Computed values

compound, symmetry, system, experimental value, method, remark, result
intermetallic Sr2PtGa, R3m, -, -, r²SCAN+rVV10, -, wavelength at the reflectance minimum 560 nm; R at the reflectance dip 46 %
Sr2PdF6 (strontium palladium fluoride), Cmce, -, -, r²SCAN, -, m_h* (∥ c) 28 m_e; b-axis hole effective mass 29 m_e
V8GaC4 (vanadium gallium carbide), P-1, "neutral C vacancy (Vac_C) (site 2 of 2), calculated in a cell of 26 atoms", -, LDA, -, density of states N(E) averaged over approximately E_F ± 0.4 eV 0.825 states/eV per atom
GaSb-I, -, temperature: 300, thermal conductivity 40 W/(m K) (300 K), HSE06, -, "maximum directional lattice thermal conductivity κ_lat at T = 300 K (BTE with HSE06 force constants) 39.16 W/(m·K); κ_L,avg (300 K, isotopically pure, BTE, HSE06) 40.11 W/(m·K); fraction of the scattering of heat-carrying phonons arising from four-phonon (4ph) processes in an HSE06 Boltzmann transport calculation at 300 K 20.2 %; Λ_50 at 300 K (phonon BTE, HSE06) 670.6 nm; aa component of the lattice thermal conductivity tensor at 300 K (phonon Boltzmann equation, DFT-HSE06) 39.16 W/(m·K); κ_ph,b (300 K, HSE06 BTE) 39.16 W/(m·K)"
Pd8SbP2, C2/m, -1.5% biaxial strain in the (100) plane, -, r²SCAN, -, longest Pd–X distance (X = first-shell neighbor) 2.485 Å; relative change in the (100) interplanar spacing 1.633 %
Y4N2Te2S, C2/m, -, -, HSE06, -, calculated bandgap energy 1.02 eV
Hf3Se4Te2, P-3m1, -, -, rev-vdW-DF2, without LO-TO splitting, ω_max(Γ) 218 cm⁻¹
ZnO(10−10) (wurtzite structure)/Ca(111) interface, -, -, -, r²SCAN+rVV10, this method failed its lab check, W_sep 1.86 J/m^2; adhesion work (no more than twice the surface energy of the metal) 1.12 J/m^2; contact angle θ 0 °
intermetallic La2CrAl3, R-3m, -, -, r²SCAN, -, V_zz at the La nucleus 12.7 ×10²¹ V/m²; EFG asymmetry (La) 0.00; abs(C_Q) for La 63.3 MHz; highest NQR transition frequency for La 13.6 MHz; V_zz at the Cr nucleus 0.69 ×10²¹ V/m²; EFG asymmetry (Cr) 0.00
CaNb2O6 (calcium niobium oxide), P-31m, -, "CaNb2O6 (Pbcn): highest zone-centre phonon 904 cm⁻¹ (powder, FT-Raman at room temperature)", r²SCAN, has imaginary modes; without LO-TO splitting, ω_max(Γ) 735 cm⁻¹
NaMg2InSe4 (sodium magnesium indium selenide), Ama2, -, -, HSE06, doubtful: it includes the strain energy of another functional's geometry, E − E(I-42m ordering) 24.34 meV atom⁻¹
intermetallic Ca3PdAl3, C2/m, -, -, r²SCAN, "metallic, and in good metals electrons carry most of the heat", B/G 2.02; P-wave velocity V_P 5.07 km s⁻¹; shear wave velocity 2.77 km s⁻¹; average elastic wave velocity v_m 3.09 km s⁻¹; Debye temperature 315 K; minimum phonon thermal conductivity 0.69 W/(m·K)